First-principles data

Fe10CoPd [C2/m], +2% uniaxial strain along [010], other dimensions held / EAM (force field) / strain energy per atom: 3.266 meV atom⁻¹ / tension-positive uniaxial stress: 4.363 GPa
BaS<sub>2</sub> [#140] / HSEsol / calculated E<sub>g</sub>^dir: 2.49 eV / calculated fundamental gap including spin–orbit effects: 2.14 eV / ρ: 4.19 g/cc / ΔE vs. competing phases: 30 meV atom⁻¹ [lab value: BaS2 (C2/c): band gap 2.72 eV (nanostructure, diffuse reflectance); BaS2 (YbS2 type, C2/c): density 3.84 g/cm³ (single crystal, X-ray density, X-ray diffraction)]